When Ca2IP (space group R-3m) is calculated with r2SCAN+rVV10, the K0 is 38 GPa.
When Co3RuSc4 (space group P4/mmm) is calculated with r2SCAN, the K0 is 106 GPa.
We ran HSE06 on Cu4HfMg (space group F-43m) and found that its K0 is 116 GPa.
When Mn4Si4Ti3 (space group Immm) is calculated with r2SCAN, the K0 is 141 GPa.
We ran r2SCAN+rVV10 on C24H16Cu4N30 (space group P-1) and found that its K0 is 15 GPa.
When Cu4Si (space group I4/m) is calculated with LDA, the K0 is 190 GPa.
When GaScTi (space group P4/nmm) is calculated with r2SCAN, the K0 is 91 GPa.
We ran LDA on H4IN (space group P4/nmm) and found that its K0 is 15 GPa. In the lab, H4IN (8-coordinate, Pm-3m) shows a bulk modulus of 18.8 GPa (8-coordinate polymorph).
When Ca3Ag2Zn (space group Cmmm) is calculated with r2SCAN, the K0 is 39 GPa.
We ran optB86b-vdW on zircon-type DyO4V and found that its K0 is 140 GPa. In the lab, DyO4V (I41/amd) shows a bulk modulus of 140 GPa (from the elastic constants).
We ran LDA on AlScZr2 (space group P4/mmm) and found that its K0 is 94 GPa.
When MgMoO4 (space group F-43m) is calculated with r2SCAN, the K0 is 49 GPa.
When AlLa (space group Pbcm) is calculated with r2SCAN, the K0 is 55 GPa.
When Al4La2Pt3Si2 (space group Cmmm) is calculated with r2SCAN, the K0 is 120 GPa.
We ran r2SCAN+rVV10 on CsAgSiTe3 (space group C2/m) and found that its K0 is 12 GPa.
We ran r2SCAN+U on Ba6HgMn4O15 (space group R32) and found that its K0 is 101 GPa.
When Ni2GaAl3 (space group P-4m2) is calculated with r2SCAN, the K0 is 123 GPa.
We ran r2SCAN+rVV10 on As2BeK4 (space group R-3m) and found that its K0 is 18 GPa.
We ran r2SCAN+U on BaMnO6W (space group P312) and found that its K0 is 103 GPa.
When Al2As4BGa (space group R3m) is calculated with PBEsol, the K0 is 79 GPa.
We ran PET-OMAD-S (machine-learned potential) on cubic antiperovskite BiCa3N and found that its K0 is 59 GPa.
When TiVNi2Si4 (space group P4/mmm) is calculated with r2SCAN, the K0 is 177 GPa.
When Ga2Ir3Mn (space group Immm) is calculated with r2SCAN, the K0 is 239 GPa.
When CrTa3W2 (space group Cmmm) is calculated with r2SCAN, the K0 is 207 GPa.